First-principles data

Q: What does PET-OMat-S (machine-learned potential) give for TiRhCoCd (F-43m)?
A: The V/N is 14.8 A^3/atom.

Task: estimate the r2SCAN result for AlCo5Si4 (P4/mmm, #123).
Answer: V/N 10.7 A^3/atom

Q: What does r2SCAN give for Na2B8O13 (P21/c)?
A: The V/N is 10.4 A^3/atom.
In the lab, it shows a volume of 10.47 Å³/atom (diffraction).

Task: estimate the OFR2 result for AuGeSiP3 (Cm).
Answer: V/N 19.7 A^3/atom

Task: estimate the r²SCAN+rVV10 result for Ta7Se12 (C2/m, #12).
Answer: V/N 21.1 A^3/atom

Task: estimate the PET-OMAD-S (machine-learned potential) result for Al3PtNb2 (Cmmm, #65) (+2% biaxial strain parallel to (001)).
Answer: V/N 16.0 A^3/atom

Q: What does r2SCAN give for SrZrAs2O8 (P-3m1, #164)?
A: The V/N is 15.2 A^3/atom.

Task: estimate the r2SCAN result for In4Au5Ni (C2/m, #12).
Answer: V/N 20.4 A^3/atom

Q: What does mBEEF give for ZnPd6Hf (P4/mmm, #123)?
A: The V/N is 14.9 A^3/atom.

Q: What does LDA give for nickeline (nickel arsenide) (P6_3/mmc, #194) (+1.5% biaxial strain parallel to (10-10))?
A: The V/N is 13.7 A^3/atom.
Experiment gives unstrained NiAs (P63/mmc) a volume of 14.07 Å³/atom (diffraction).

Task: estimate the r²SCAN+U result for NiGeO3 (Pmma, #51).
Answer: V/N 11.1 A^3/atom

Q: What does PBE+D3 give for neodymium aluminate perovskite (R-3c, #167)?
A: The V/N is 10.7 A^3/atom.
Experimentally, it has a volume of 10.69 Å³/atom (diffraction).

Task: estimate the GFN1-xTB (tight binding) result for Pb7Se3Te4 (R-3m, #166) (R-3m ordering, 29% unlike pairs).
Answer: V/N 28.3 A^3/atom

Task: estimate the PBEsol result for C14 Mn2Sc (P6_3/mmc, #194).
Answer: V/N 13.4 A^3/atom

Q: What does r2SCAN give for PtNi5 (Cm, #8)?
A: The V/N is 11.5 A^3/atom.

Task: estimate the r2SCAN result for Ir7Y4Ge6 (Im-3m, #229).
Answer: V/N 17.2 A^3/atom

Q: What does PET-OMAD-S (machine-learned potential) give for Al2GaInN4 (R-3m, #166)?
A: The V/N is 9.6 A^3/atom.

Task: estimate the r2SCAN result for InNi2Y6 (Immm, #71).
Answer: V/N 25.7 A^3/atom

Q: What does r2SCAN give for Tl4Ba (C2/m, #12)?
A: The V/N is 32.3 A^3/atom.
In experiments on it, the volume is 30.98 Å³/atom (293 K, diffraction).

Q: What does PBEsol give for La9Co2NiBi3 (P-3m1)?
A: The V/N is 29.2 A^3/atom.

Q: What does r2SCAN give for NiHfSi2 (Pmn2_1, #31)?
A: The V/N is 13.9 A^3/atom.

Task: estimate the r2SCAN result for Co2VTaNaSb3 (P3m1, #156).
Answer: V/N 20.2 A^3/atom

Q: What does r²SCAN+rVV10 give for PaCeK2Se4 (P2/m, #10)?
A: The V/N is 30.4 A^3/atom.

Q: What does BEEF-vdW give for Ru3AlNi2 (P3m1)?
A: The V/N is 13.1 A^3/atom.

Q: What does r²SCAN+rVV10 give for ZrSc3K3Se8 (R-3m, #166)?
A: The V/N is 27.0 A^3/atom.

Q: What does r2SCAN give for Al2In2P3Sb (Cm, #8)?
A: The V/N is 24.9 A^3/atom.

Q: What does r2SCAN give for CuTiGeSi (P4/nmm, #129)?
A: The V/N is 14.3 A^3/atom.

Task: estimate the r2SCAN result for SnRu5Y2Si2 (P4/mbm, #127).
Answer: V/N 16.4 A^3/atom

Q: What does PBEsol give for Ag2CaSrP2 (P-3m1, #164)?
A: The V/N is 21.3 A^3/atom.

Q: What does r2SCAN give for CuIrMg4 (I422, #97)?
A: The V/N is 18.0 A^3/atom.

Task: estimate the r2SCAN result for VCs2Se3 (C2/m, #12).
Answer: V/N 38.1 A^3/atom

Task: estimate the r²SCAN+U result for Rb3CdNi2F9 (P-3m1).
Answer: V/N 14.6 A^3/atom